Computed values

Formula & Space group & Functional & Result & observed \\
\hline
CaPd$_{4}$Si$_{2}$ & P4$_{2}$/mnm, #136 & r2SCAN & C11 180 GPa; C12 114 GPa; C13 124 GPa; C33 196 GPa; C44 63.0 GPa; C66 56.8 GPa & - \\
rock-salt CrN & Fm-3m & r2SCAN & C11 609 GPa; C12 97.7 GPa; C44 161 GPa & CrN (Fm-3m): C11 540 GPa (film, X-ray diffraction strain analysis of a polycrystalline coating) \\
Y$_{4}$CuO$_{7}$ & C2/m, #12 & r2SCAN & C44 32.4 GPa; C55 67.5 GPa; C66 129 GPa; C15 -13.4 GPa; C25 -24.5 GPa; C35 37.2 GPa & - \\
AgRhS2 & P21/m & r2SCAN & C46 -0.7 GPa & - \\
SrMgCo(PO$_{4}$)$_{2}$ & P$\bar{1}$, #2 & r2SCAN+U & C44 56.6 GPa; C55 47.8 GPa; C66 52.7 GPa; C14 9.3 GPa; C15 16.7 GPa; C16 7.5 GPa & - \\
C$_{2}$H$_{6}$FeO$_{6}$ & P2$_{1}$/c, #14 & r2SCAN+U+rVV10 & C44 15.7 GPa; C55 12.9 GPa; C66 11.4 GPa; C15 -6.8 GPa; C25 -2.7 GPa; C35 1.4 GPa & - \\
Ag$_{2}$Sn$_{3}$Se$_{8}$ & C2/m, #12 & r2SCAN+rVV10 & C11 55.0 GPa; C12 30.3 GPa; C13 42.0 GPa; C22 106 GPa; C23 41.8 GPa; C33 92.3 GPa & - \\
Ni3Sn4 & C2/m & r2SCAN & C11 201 GPa; C12 71.5 GPa; C13 70.6 GPa; C22 175 GPa; C23 87.8 GPa; C33 186 GPa & - \\
Mn4RhPd3 & Pmmm & r2SCAN & C11 230 GPa; C12 135 GPa; C13 61.4 GPa; C22 214 GPa; C23 133 GPa; C33 233 GPa & - \\
NaPmPt4 & F-43m & r2SCAN & C11 230 GPa; C12 122 GPa; C44 82.0 GPa & - \\
Ba2NbF8 & Cm & r2SCAN & C11 96.0 GPa; C12 45.3 GPa; C13 42.0 GPa; C22 54.6 GPa; C23 42.0 GPa; C33 128 GPa & - \\
MgFeIn$_{4}$ & Pmma, #51 & r2SCAN & C44 15.6 GPa; C55 18.9 GPa; C66 32.8 GPa & - \\
BaSn2VF8 & P-1 & r2SCAN+U & C45 1.0 GPa; C46 0.3 GPa; C56 1.0 GPa & - \\
Rb$_{3}$OI & P6$_{3}$/mmc, #194 & r2SCAN+rVV10 & C11 28.6 GPa; C12 9.7 GPa; C13 11.5 GPa; C33 32.8 GPa; C44 9.9 GPa & - \\
Er$_{2}$CoGe$_{2}$ & C2/m, #12 & r2SCAN & C44 67.3 GPa; C55 60.5 GPa; C66 63.6 GPa; C15 -6.5 GPa; C25 10.9 GPa; C35 5.1 GPa & - \\
Ti$_{2}$CoSi$_{2}$ & C2/m, #12 & r2SCAN & C44 113 GPa; C55 102 GPa; C66 114 GPa; C15 2.8 GPa; C25 6.0 GPa; C35 10.4 GPa & - \\
Ag$_{5}$Ge & Cmmm, #65 & r2SCAN & C44 42.1 GPa; C55 32.8 GPa; C66 37.3 GPa & - \\
Li$_{2}$ZrSe$_{3}$ & C2/m, #12 & r2SCAN & C44 21.3 GPa; C55 22.0 GPa; C66 32.5 GPa; C15 1.4 GPa; C25 -0.7 GPa; C35 -0.4 GPa & - \\
dilithium tungstate-IV & C2/c, #15 & r2SCAN & C11 159 GPa; C12 44.6 GPa; C13 19.3 GPa; C22 142 GPa; C23 53.1 GPa; C33 178 GPa & - \\
LuPt & Pnma, #62 & r2SCAN & C11 136 GPa; C12 111 GPa; C13 84.0 GPa; C22 178 GPa; C23 124 GPa; C33 175 GPa & - \\
SrMn$_{3}$(PO$_{4}$)$_{3}$ & Imma, #74 & r2SCAN+U & C44 39.1 GPa; C55 53.2 GPa; C66 46.9 GPa & - \\
Y$_{6}$Se$_{5}$S & C2/m, #12 & r2SCAN & C44 63.0 GPa; C55 63.1 GPa; C66 42.1 GPa; C15 -24.7 GPa; C25 24.1 GPa; C35 0.6 GPa & - \\
Tm$_{3}$Sb & P4$_{2}$/n, #86 & r2SCAN+rVV10 & C16 -0.8 GPa & - \\
AgMo6S8 & R-3 & r2SCAN & C15 3.6 GPa & - \\
C$_{7}$H$_{14}$N$_{4}$O$_{5}$S & P1, #1 & r2SCAN+rVV10 & C44 17.1 GPa; C55 14.8 GPa; C66 18.9 GPa; C14 5.6 GPa; C15 5.5 GPa; C16 10.8 GPa & - \\
PrTmS$_{3}$ & P2$_{1}$/m, #11 & r2SCAN & C11 133 GPa; C12 51.9 GPa; C13 55.8 GPa; C22 157 GPa; C23 55.2 GPa; C33 133 GPa & - \\
TbO(OH) & P21/m & r2SCAN & C11 194 GPa; C12 80.3 GPa; C13 91.4 GPa; C22 192 GPa; C23 62.5 GPa; C33 211 GPa & - \\
C$_{6}$H$_{8}$AuCl$_{5}$N$_{4}$ & C2/c, #15 & r2SCAN+rVV10 & C46 4.0 GPa & - \\
C18H28Cl4N4O10S2Zn & P-1 & r2SCAN+rVV10 & C24 -5.6 GPa; C25 -2.8 GPa; C26 -0.9 GPa; C34 -2.2 GPa; C35 -3.7 GPa; C36 3.5 GPa & - \\
BaRh2Al3 & Cmcm & r2SCAN & C44 64.1 GPa; C55 45.8 GPa; C66 37.6 GPa & - \\
La$_{6}$BiAs$_{5}$ & C2/m, #12 & r2SCAN+rVV10 & C44 54.9 GPa; C55 55.0 GPa; C66 42.0 GPa; C15 -18.0 GPa; C25 18.2 GPa; C35 0.1 GPa & - \\
Sr$_{2}$NiO$_{3}$Cl & P4/nmm, #129 & r2SCAN+U & C11 158 GPa; C12 60.1 GPa; C13 39.3 GPa; C33 64.5 GPa; C44 41.4 GPa; C66 69.4 GPa & - \\